formula	space group	experiment	method	remark	result
rubidium osmium tantalum oxide (Rb2OsTaO6)	Fm-3m, cubic	-	r²SCAN	-	saturation magnetisation μ_0M_s 0.00 T; Fermi-level spin polarization magnitude 0.0 %; energy gain of the FM state over the most stable alternative spin configuration -183.6 meV per magnetic atom
cubic NiSe2	-	-	r²SCAN	-	saturation magnetisation μ_0M_s 0.00 T; energy gain of the FM state over the most stable alternative spin configuration -122.4 meV per magnetic atom
lithium copper oxide (LiCu2O3)	Immm, orthorhombic	-	r²SCAN	-	saturation magnetisation μ_0M_s 0.00 T; Fermi-level spin polarization magnitude 0.0 %
sodium tungsten technetium oxide (Na2WTcO6)	P21/c, monoclinic	-	r²SCAN	-	saturation magnetisation μ_0M_s 0.00 T; energy gain of the FM state over the most stable alternative spin configuration -164.6 meV per magnetic atom
iron fluoride (FeF4)	P42/mnm, tetragonal	-	r2SCAN+U	-	saturation magnetisation μ_0M_s 0.00 T; energy gain of the FM state over the most stable alternative spin configuration -110 meV per magnetic atom
zircon VGdO4	-	-	r2SCAN+U	-	saturation magnetisation μ_0M_s 0.00 T; energy gain of the FM state over the most stable alternative spin configuration -1 meV per magnetic atom
Rh-Co-Ga compound Rh2CoGa	Fm-3m, cubic	-	r²SCAN	-	saturation magnetisation μ_0M_s 0.66 T; Fermi-level spin polarization magnitude 87 %; energy gain of the FM state over the most stable alternative spin configuration 98 meV per magnetic atom
calcium iron nitride (Ca2FeN2)	C2/m, monoclinic	-	r²SCAN	-	saturation magnetisation μ_0M_s 0.00 T; energy gain of the FM state over the most stable alternative spin configuration -344 meV per magnetic atom
iron oxide (Fe2O3)	Cm, monoclinic	Fe2O3 (cubic spinel, Fd-3m): saturation magnetisation 0.503 T (approximate, acicular particles)	r2SCAN+U	the magnetic order is undecided	saturation magnetisation μ_0M_s 0.52 T; energy gain of the FM state over the most stable alternative spin configuration -192.9 meV per magnetic atom
nickel technetium oxide (NiTcO3)	P-31c, trigonal	-	r2SCAN+U	-	saturation magnetisation μ_0M_s 0.00 T; energy gain of the FM state over the most stable alternative spin configuration -185 meV per magnetic atom
NiNa4OF4	R3m, rhombohedral	-	r2SCAN+U	-	saturation magnetisation μ_0M_s 0.00 T; energy gain of the FM state over the most stable alternative spin configuration -18 meV per magnetic atom
potassium sodium cobalt oxide (KNaCo2O4)	I-4, tetragonal	-	r2SCAN+U	-	saturation magnetisation μ_0M_s 0.00 T
nickel indium fluoride (NiInF6)	P-1, triclinic	-	r2SCAN+U	the magnetic order is undecided	saturation magnetisation μ_0M_s 0.12 T; energy gain of the FM state over the most stable alternative spin configuration 0.0 meV per magnetic atom
iron osmium oxide (FeOsO4)	P2/c, monoclinic	-	r2SCAN+U	-	saturation magnetisation μ_0M_s 0.37 T
GdCrO4	I41/amd	saturation moment per atom 1.312 μB (powder, 4 K, SQUID magnetometry at 9 T)	r2SCAN+U	-	saturation magnetisation μ_0M_s 1.14 T; energy gain of the FM state over the most stable alternative spin configuration 2 meV per magnetic atom
CoO	P63/mmc	-	r2SCAN+U	-	saturation magnetisation μ_0M_s 0.00 T; energy gain of the FM state over the most stable alternative spin configuration -62 meV per magnetic atom